Calculated properties

At the GGA-PBEsol level, CuNbAl2 in P4/mmm, #123 shows a lowest optical phonon at the zone centre (negative if imaginary) of 143.2 cm⁻¹, a mean linear thermal expansion coefficient at 300 K of 9.546 10⁻⁶/K, a mean Grüneisen parameter at 300 K of 1.643, a heat capacity at constant pressure at 300 K of 91.40 J/(mol K) and an entropy at 298.15 K of 104.60 J/(mol K).

At the DFT-LDA level, Sr2AuSb in Fm-3m, #225 shows a lowest optical phonon at the zone centre (negative if imaginary) of 45.13 cm⁻¹, a mean linear thermal expansion coefficient at 300 K of 18.22 10⁻⁶/K, a mean Grüneisen parameter at 300 K of 1.824, a heat capacity at constant pressure at 300 K of 101.00 J/(mol K) and an entropy at 298.15 K of 201.08 J/(mol K).

According to r²SCAN, Mo3Bi in Pm-3n, #223 has a lowest optical phonon at the zone centre (negative if imaginary) of 67.56 cm⁻¹, a mean linear thermal expansion coefficient at 300 K of 8.417 10⁻⁶/K, a mean Grüneisen parameter at 300 K of 2.296, a heat capacity at constant pressure at 300 K of 98.68 J/(mol K) and an entropy at 298.15 K of 141.24 J/(mol K).

At the PET-OMAD-S (machine-learned potential) level, alpha-CdSO4 in Pmn21, #31 (P = 2 GPa) shows a lowest optical phonon at the zone centre (negative if imaginary) of 62.50 cm⁻¹, a mean linear thermal expansion coefficient at 300 K of 8.083 10⁻⁶/K, a mean Grüneisen parameter at 300 K of 0.750, a heat capacity at constant pressure at 300 K of 102.18 J/(mol K) and an entropy at 298.15 K of 125.40 J/(mol K). Experimentally, CdSO4 (Pmn21) at ambient pressure has a heat capacity of 99.6 J/(mol K) (298.15 K, calorimetry). Experimentally, CdSO4 (orthorhombic, Pmn21) at ambient pressure has a standard entropy of 123 J/(mol K) (298 K).

At the GGA-PBEsol level, MgGa2SiN4 in I-42m, #121 shows a lowest optical phonon at the zone centre (negative if imaginary) of 205.3 cm⁻¹, a mean linear thermal expansion coefficient at 300 K of 3.605 10⁻⁶/K, a mean Grüneisen parameter at 300 K of 0.802, a heat capacity at constant pressure at 300 K of 132.88 J/(mol K) and an entropy at 298.15 K of 110.80 J/(mol K).

At the PET-OMAD-S (machine-learned potential) level, pyrite-type GeN2 shows a lowest optical phonon at the zone centre (negative if imaginary) of 218.2 cm⁻¹, a mean linear thermal expansion coefficient at 300 K of 4.884 10⁻⁶/K, a mean Grüneisen parameter at 300 K of 1.196, a heat capacity at constant pressure at 300 K of 45.45 J/(mol K) and an entropy at 298.15 K of 33.27 J/(mol K).

At the PET-OMAD-S (machine-learned potential) level, InAl2P3 in Pmn21, #31 shows a lowest optical phonon at the zone centre (negative if imaginary) of 57.44 cm⁻¹, a mean linear thermal expansion coefficient at 300 K of 3.002 10⁻⁶/K, a mean Grüneisen parameter at 300 K of 0.425, a heat capacity at constant pressure at 300 K of 128.52 J/(mol K) and an entropy at 298.15 K of 153.84 J/(mol K).

At the r²SCAN level, InGa2SbAs2 in Cm, #8 shows a lowest optical phonon at the zone centre (negative if imaginary) of 58.43 cm⁻¹, a mean linear thermal expansion coefficient at 300 K of 6.026 10⁻⁶/K, a mean Grüneisen parameter at 300 K of 0.737, a heat capacity at constant pressure at 300 K of 142.08 J/(mol K) and an entropy at 298.15 K of 219.12 J/(mol K).

According to r²SCAN, InAl4As4Sb in Imm2, #44 has a lowest optical phonon at the zone centre (negative if imaginary) of 55.03 cm⁻¹, a mean linear thermal expansion coefficient at 300 K of 4.088 10⁻⁶/K, a mean Grüneisen parameter at 300 K of 0.560, a heat capacity at constant pressure at 300 K of 225.5 J/(mol K) and an entropy at 298.15 K of 307.7 J/(mol K).

According to PET-OMAD-S (machine-learned potential), hcp Ca has a lowest optical phonon at the zone centre (negative if imaginary) of 71.11 cm⁻¹, a mean linear thermal expansion coefficient at 300 K of 20.46 10⁻⁶/K, a thermal expansion coefficient across the c axis at 300 K of 21.14 10⁻⁶/K, a thermal expansion coefficient along the c axis at 300 K of 19.11 10⁻⁶/K, a mean Grüneisen parameter at 300 K of 1.103 and a heat capacity at constant pressure at 300 K of 24.82 J/(mol K). As measured, Ca (Fm-3m) has a linear thermal expansion coefficient of 22 10⁻⁶/K (below 300 C), a linear thermal expansion coefficient of 22.3 10⁻⁶/K (273 to 673 K), a linear thermal expansion coefficient of 22.3 10⁻⁶/K (298 K, CRC Handbook value) and a Grüneisen parameter of 1.1. As measured, Ca (face centered cubic, Fm-3m) has a heat capacity of 25.3 J/(mol K) (298 K).

At the GGA-PBEsol level, Ag2PtPd in P4/mmm, #123 shows a lowest optical phonon at the zone centre (negative if imaginary) of 75.97 cm⁻¹, a mean linear thermal expansion coefficient at 300 K of 12.17 10⁻⁶/K, a mean Grüneisen parameter at 300 K of 2.426, a heat capacity at constant pressure at 300 K of 100.56 J/(mol K) and an entropy at 298.15 K of 156.64 J/(mol K).

According to GGA-PBEsol, Te in P3121, #152 has a lowest optical phonon at the zone centre (negative if imaginary) of 81.52 cm⁻¹, a mean linear thermal expansion coefficient at 300 K of 14.04 10⁻⁶/K, a thermal expansion coefficient across the c axis at 300 K of 19.10 10⁻⁶/K, a mean Grüneisen parameter at 300 K of 1.090, a heat capacity at constant pressure at 300 K of 24.86 J/(mol K) and an entropy at 298.15 K of 48.81 J/(mol K). Experiment gives Te (P3121) a linear thermal expansion coefficient of 17 10⁻⁶/K (273 to 373 K), a linear thermal expansion coefficient of 28 10⁻⁶/K (trigonal, in the basal plane, 298 K), a Grüneisen parameter of 1.28 (298 K), a heat capacity of 25.6 J/(mol K) (rhombohedral, 300 K) and a standard entropy of 11.88 cal/(mol K) (hexagonal (trigonal symmetry), 298 K).